Calculated properties

Experiment gives N2NiO6 (Pa-3) a volume of 10.85 Å³/atom (diffraction). With r²SCAN+U, we obtain for N$_{2}$NiO$_{6}$ (Pmn2$_{1}$, no. 31) a volume of 12.9 Å3/atom. Calculations on chalcopyrite AlCuTe$_{2}$ ([100] axis strained uniaxially by +0.8%) with HSE06 yield a volume of 27.7 Å3/atom. Calculations on a (100)-oriented B$_{4}$DyMo surface (Pbam, no. 55) (terminated by B (out of DyMoB) over B, DyMoB (out of DyMoB$_{2}$) and B, from the bulk band edges) with r2SCAN (remark: 4f levels left out) yield a VBM depth below vacuum of 4.47 eV. Calculations on V2WRu3 (P4/mmm) with r2SCAN yield a lightness (L*) of 83, an a* value of 0.00, a CIELAB yellow-blue coordinate b* of 1 and a chroma (C*$_{ab}$) of 1. With MS0, we obtain for the neutral B vacancy (V$_\text{B}$) (site 2 of 3) in B$_{2}$Cr (P6$_{3}$/mmc, no. 194) (supercell size: 48 atoms) a DOS near E$_{F}$ (about ±0.4 eV) of 0.377 states/eV per atom. Calculations on ordered Mg$_{0.8}$Cd$_{0.2}$Se (R3m, no. 160) with r²SCAN+rVV10 yield a shear modulus of 16 GPa and a Young's modulus of elasticity of 45 GPa. Calculations on Ga$_{2}$Pt$_{9}$Sc (P4/mmm, no. 123) with r2SCAN yield an unscreened Drude plasma energy of 4.01 eV, a minimum Drude plasma frequency over polarization directions of 3.48 eV, a lowest plasmon energy of 20.91 eV, a solar absorptivity of the opaque material of 41 %, a visible light transmittance of a 10 nm film of 11 % and a spectral extent of optical hyperbolicity of 0.00 eV. Calculations on ThCr2Si2-type Ir$_{2}$Si$_{2}$Sm with r2SCAN yield a formation energy per atom of -1.17 eV/atom. With r2SCAN, we obtain for GePtSe (Pca2$_{1}$, no. 29) an electron Fröhlich parameter α$_{e}$ of 0.109, an electron polaron binding energy E$_{p}$ of 2.8 meV, an electron polaron mass of 0.18 m_0, a Fröhlich α (holes) of 0.153, a binding energy of the hole polaron of 4.0 meV and a hole effective mass including the polaron correction of 0.32 m_0. Calculations on CuNbS2 (P63mc) with HSE06 yield a calculated band-gap energy of 0.28 eV. With HSE06, we obtain for Ca15Al4Sb6Te12 (C2/m) a calculated band-gap energy of 1.23 eV. Calculations on P6/mmm YGa2(10-11) on I-42d MgGeAs2(110) with r²SCAN+rVV10 with HSE06 band edges (remark: this method failed a lab check: a barrier's change between two metals on one substrate) yield an n-SBH of 0.464 eV and a p-SBH of 1.05 eV. With r²SCAN with HSE06 band edges, we obtain for an Ag-on-K substitution (Ag$_\text{K}$) in K$_{3}$N$_{11}$P$_{6}$ (P4$_{1}$32, no. 213) (4a site at (0.38, 0.38, 0.38)) an unpaired electron number in the q = +1 state of 1, an unpaired electron number in the q = 0 state of 0.00, an unpaired electron number in the q = -1 state of 1 and an unpaired electron number in the q = -2 state of 0.00. Calculations on C$_{2}$GaZr$_{4}$ (Cmcm, no. 63) with r2SCAN yield a stiffness matrix element C$_{11}$ of 302 GPa, a stiffness matrix element C$_{12}$ of 108 GPa, a stiffness matrix element C$_{13}$ of 85.6 GPa, a stiffness matrix element C$_{22}$ of 267 GPa, a stiffness matrix element C$_{23}$ of 105 GPa and a stiffness matrix element C$_{33}$ of 266 GPa. With HSE06, we obtain for a randomly substituted solid solution of Hf$_{x}$Zr$_{1-x}$S$_{2}$ (x = 0.629) (P$\bar{3}$m1, no. 164) a band gap from the valence band maximum to the conduction band edge at M of 1.90 eV and an energy gap E$_{g}$ from the VBM to the CB valley at k ≈ (0, 0.29, 0.26) of 2.11 eV. Calculations on Y5Ga3 (P63/mcm) with r2SCAN yield an unscreened plasma frequency of 1.73 eV, a root-mean-square Fermi velocity of 1.78 ×10⁵ m/s, a ρλ of 33.8 ×10⁻¹⁶ Ω m², a lowest plasma frequency ω$_{p}$ of 1.45 eV, a plasma frequency along the direction where it is highest of 2.18 eV and a product of bulk resistivity and mean free path (ρ$_{0λ}$) along the optimal axis of 21.5 ×10⁻¹⁶ Ω m². With r²SCAN+rVV10, we obtain for the cubic Ti$_{3}$AlC(100)/orthorhombic WTe$_{2}$(001) interface, coincidence cell 2 a W$_{sep}$ of 1.05 J/m2, a minimum interfacial distance of 2.72 Å and a Φ(Ti$_{3}$AlC) − Φ(WTe$_{2}$) of -0.824 eV. With r2SCAN, we obtain for C$_{5}$HfSi$_{3}$Ta (Cm, no. 8) a formation energy per atom of -0.13 eV/atom. With DD-RSH-CAM, we obtain for the Si vacancy (V$_\text{Si}$) in InSiTe (R$\bar{3}$m, no. 166) (remark: further charges may be stable) a (−/2−) thermodynamic transition level above the valence band edge of 0.42 eV and a (−/2−) thermodynamic transition level below the conduction band edge of 0.50 eV. With optB86b-vdW, we obtain for BeS (P$\bar{3}$m1, no. 164) a frequency of the lowest Γ-point optical mode (negative values denote imaginary frequencies) of 162.0 cm⁻¹. With r²SCAN+rVV10, we obtain for C$_{18}$H$_{8}$N$_{4}$Se$_{2}$Te$_{2}$ (P$\bar{1}$, no. 2) a Fermi-level density of states of 0.051 per eV per atom. Calculations on BrCs$_{2}$N$_{3}$ (P4/mbm, no. 127) with r²SCAN+rVV10 yield an in-plane (ab) electron effective mass of 0.57 m_0 and an electron effective mass along c of 1.2 m_0. Calculations on FeMg$_{2}$O$_{6}$Sb (R3, no. 146) with r²SCAN+U yield a mean Mg on-site force constant of 176 N/m, a mean Fe on-site force constant of 239 N/m, a mean Sb on-site force constant of 586 N/m and a mean O on-site force constant of 222 N/m. Calculations on Cl$_{6}$F$_{2}$Ni (C2/m, no. 12) with r²SCAN+U+rVV10 yield a Fermi-level density of states of 0.29 per eV per atom. With MACE-MPA-0 (machine-learned potential), we obtain for Al$_{3}$As$_{2}$InN$_{2}$ (P3m1, no. 156) (sheared by +1.2% between the [1$\bar{1}$00] and [11$\bar{2}$0] axes) a frequency of the lowest Γ-point optical mode (negative values denote imaginary frequencies) of 58.38 cm⁻¹. Calculations on I6 Lu1 Sb1 (No. 5) (+2% equibiaxial strain in (001), other strain components zero) with TM yield a calculated minimum vertical band gap of 2.617 eV. Calculations on electron carriers in La$_{2}$O$_{6}$Te (P2$_{1}$2$_{1}$2$_{1}$, no. 19) with HSE06 + SOC yield a maximum PF/τ at 300 K of 3.1 ×10¹⁰ W/(m K² s), a maximum PF/τ at 600 K of 7.8 ×10¹⁰ W/(m K² s) and a maximum PF/τ at 900 K of 12 ×10¹⁰ W/(m K² s). With r²SCAN+SOC, we obtain for LaCu2SnGe (I4mm) a formation energy per atom of -0.53 eV/atom. Calculations on O$_{8}$Rb$_{3}$Ta$_{2}$Y (P$\bar{3}$m1, no. 164) with r²SCAN shifted to the HSE06 gap yield a n$_{⊥c}$ (λ = 589 nm) of 1.75 and a refractive index at 589 nm for light polarized along c of 1.81. Calculations on BaF$_{4}$V (Cmcm, no. 63) with r²SCAN+U yield an AFM ordering temperature (T$_{N}$) of 36 K, a mean-field ordering temperature of 90 K, a T$_{CW}$ of -90 K, a magnon bandwidth W of 16 meV and a maximum spin-wave velocity of 6.1 km s⁻¹. Calculations on MgMnPt$_{2}$ (P4/mmm, no. 123) with r2SCAN yield a PDOS(E$_{F}$) of manganese 3d orbitals per eV per atom of Mn of 0.17 and a PDOS(E$_{F}$) of platinum 5d orbitals per eV per atom of Pt of 0.14. Calculations on Al$_{2}$Cd$_{2}$Se$_{3}$Te$_{2}$ (P$\bar{3}$m1, no. 164) (keeping the Mg$_{2}$Al$_{2}$Se$_{3}$Te$_{2}$ lattice) with HSE06+D3 yield a frequency of the lowest Γ-point optical mode (negative values denote imaginary frequencies) of 29.61 cm⁻¹.